Task: estimate the DFT-HSE06 result for Ni-site Al (AlNi) in Ru2NiB2 (No. 127) (1/8 substitution).
Answer: density of states within about 0.4 eV of the Fermi level 0.405 states/eV per atom

Task: estimate the DFT-r2SCAN result for Pt9AgIn2 (No. 123).
Answer: interband ε2 (0.5 eV) 88, interband ε2 (0.75 eV) 57, interband ε2 (1 eV) 46, interband ε2 (1.25 eV) 33, interband ε2 (1.5 eV) 31 and interband ε2 (2 eV) 26

Q: What does HSE06+D3(BJ) give for VSTe (No. 156) (at the lattice parameters of SnSTe)?
A: The magnetic moment is 0.49 μB per atom.

Q: What does DFT-r2SCAN give for ZrFePd6 (No. 123)?
A: The interband ε2 (3 eV) is 19 and the interband ε2 (5 eV) is 7.1.

Task: estimate the Stillinger-Weber (force field) result for CdZn4Se4Te (No. 160) (biaxially strained by +0.8% in the (11-20) plane) (remark: without LO-TO splitting).
Answer: highest zone-center phonon 323 cm⁻¹

As measured, NaGaO2 (Pna21) has a quadrupole coupling of 5.84 MHz (for Ga, for ⁶⁹Ga, by solid-state NMR, on a powder).
Task: estimate the DFT-r2SCAN result for beta-NaGaO2.
Answer: quadrupole coupling size (Ga) 4.38 MHz and highest NQR line (Ga) 2.30 MHz

Q: What does DFT-PBEsol give for the (100) face of Ni2Ge3O8 (No. 12) (14.1 Å thick)?
A: The magnetic moment is 0.31 μB per atom.

Q: What does DFT-r2SCAN give for Ho3CrB7 (No. 63)?
A: The nearest neighbours (B–B) is 1.74 Å, the nearest neighbours (Cr–B) is 2.28 Å and the nearest neighbours (Ho–B) is 2.61 Å.

Q: What does HSE06 with spin–orbit coupling give for electrons in Sr3Cu2Sc2O5S2 (I4/mmm)?
A: The Seebeck coefficient at 300 K (doping 1e+18 per cm³) is -369 μV/K, the Seebeck coefficient at 300 K (doping 1e+19 per cm³) is -183 μV/K and the Seebeck coefficient at 300 K (doping 1e+20 per cm³) is -56 μV/K.

Q: What does DFT-r2SCAN give for MgSO4 (No. 63) (T = 600 K)?
A: The lattice thermal conductivity within one 100 nm grain (a) is 5.3 W/(m K), the lattice thermal conductivity within one 100 nm grain (b) is 3.2 W/(m K) and the lattice thermal conductivity within one 100 nm grain (c) is 3.2 W/(m K).

In the lab, Sm4GaSbS9 (Aea2) shows a band gap of 2.23 eV (orthorhombic).
Task: estimate the SCAN result for Sm4GaSbS9 (No. 41) (remark: 4f levels left out).
Answer: theoretical band gap 2.55 eV

Q: What does r2SCAN+rVV10 give for a PdCoO2 (01-15) [R-3m]/CaTe (100) [Fm-3m] junction?
A: The shortest distance across is 2.28 Å and the interface dipole is 0.04 eV.

Q: What does r2SCAN+rVV10 give for C9H4N3OSTl (P21/c)?
A: The electrons per atom (filled shells, O 2p) is 4.4, the band centre from the valence band top (filled shells, O 2p) is -3.64 eV, the electrons per atom (filled shells, N 2p) is 3.3, the band centre from the valence band top (filled shells, N 2p) is -4.27 eV, the electrons per atom (filled shells, H 1s) is 0.7 and the band centre from the valence band top (filled shells, H 1s) is -6.18 eV.

Task: estimate the DFT-r2SCAN result for HfNi4Sn (F-43m).
Answer: bulk modulus 188 GPa

Task: estimate the DFT-r2SCAN result for Gd3YO6 (No. 148).
Answer: rms displacement at 298 K (Gd, c) 0.068 Å, rms displacement at 298 K (Gd, perpendicular to c) 0.063 Å, rms displacement at 298 K (Y, c) 0.069 Å, rms displacement at 298 K (Y, perpendicular to c) 0.065 Å, rms displacement at 298 K (O, c) 0.085 Å and rms displacement at 298 K (O, perpendicular to c) 0.078 Å

Q: What does DFT-r2SCAN give for Rh2SnP (No. 14)?
A: The interband ε2 (3 eV) is 15 and the interband ε2 (5 eV) is 12.

Q: What does DFT-r2SCAN give for Na2ZnSi (No. 63)?
A: The colour CIELAB (L*) is 76, the colour CIELAB (a*) is -3, the colour CIELAB (b*) is -2 and the colour CIELAB (C*) is 4.

Q: What does GW (G₀W₀@r2SCAN) give for BaZn3ScGaO7 (No. 186)?
A: The theoretical least direct gap is 4.73 eV, the quasiparticle weight at valence top is 0.77, the quasiparticle weight at conduction bottom is 0.83, the theoretical band gap with spin-orbit coupling is 4.73 eV and the theoretical least direct gap with spin-orbit coupling is 4.73 eV.

Measurements on NbN (P-6m2) find a volume of 10.44 Å³/atom (diffraction).
Task: estimate the vdW-DF-cx result for WC-type NbN.
Answer: volume 10.8 Å³ per atom

Task: estimate the HISS result for the (100) face of Zn2NI (No. 62) (9.5 Å thick).
Answer: surface electron affinity 3.95 eV

Task: estimate the r2SCAN+rVV10 result for NiZn2Si (I4/mmm).
Answer: volume 12.4 Å³ per atom

Q: What does DFT-r2SCAN give for Rb5ThO5 (No. 12)?
A: The field gradient Vzz (Th) is -32.5 ×10²¹ V/m², the field gradient's asymmetry (Th) is 0.01, the quadrupole coupling size (Th) is 2443 MHz and the highest NQR line (Th) is 733 MHz.

Q: What does DFT-r2SCAN give for Cd3Be2O5 (No. 63)?
A: The theoretical least direct gap is 0.99 eV.

In experiments on SiCl4 (phase not stated), the density is 1.9 g/cm³ (solid).
Task: estimate the r2SCAN+rVV10 result for SiCl4 (P21/c).
Answer: shear modulus 5.1 GPa, Young's modulus 12.6 GPa, Poisson ratio 0.23, density 2.06 g/cm³, hydrostatic bulk modulus 7.8 GPa and universal anisotropy index 0.21

Q: What does DFT-r2SCAN give for CaYAsSe (No. 160)?
A: The powder d is 18.4 pm/V, the largest d with pump and harmonic polarised alike is 27.7 pm/V and the Miller ratio is 0.048 pm/V.

Task: estimate the DFT-r2SCAN result for Ti4Co5Ni (No. 123).
Answer: elastic constant (C11) 265 GPa, elastic constant (C12) 123 GPa, elastic constant (C13) 107 GPa, elastic constant (C33) 287 GPa, elastic constant (C44) 99.3 GPa and elastic constant (C66) 113 GPa

Q: What does DFT-r2SCAN give for MgCdSSe (No. 25) (biaxially strained by +1.6% in the (010) plane)?
A: The longest distance from Mg to its first shell of neighbours is 2.568 Å and the strain normal to the (010) plane is -1.459 %.

Task: estimate the r2SCAN+rVV10 result for K5AgBi2 (R-3m).
Answer: energy above hull 1 meV/atom, cohesive energy 2.06 eV/atom, density 3.93 g/cm³ and formation energy with spin-orbit coupling -0.440 eV/atom

Q: What does DFT-r2SCAN give for GdZr6NbO16 (No. 1)?
A: The volume is 12.1 Å³ per atom.

Q: What does DFT-HSE06 give for the (10-10) face of ordered ZnTe0.8Se0.2 (No. 156) (top layer Zn5Te5, then Zn5Te3Se2, from the bulk band edges)?
A: The surface electron affinity is 4.07 eV.

Task: estimate the PBEsol+SOC result for TiNi6Cd (No. 123).
Answer: magnetic moment 0.13 μB per atom

Task: estimate the r2SCAN+rVV10 result for Cs2CdTe2 (No. 72).
Answer: energy above hull 0.0 meV/atom, cohesive energy 2.67 eV/atom, density 4.69 g/cm³ and formation energy with spin-orbit coupling -1.088 eV/atom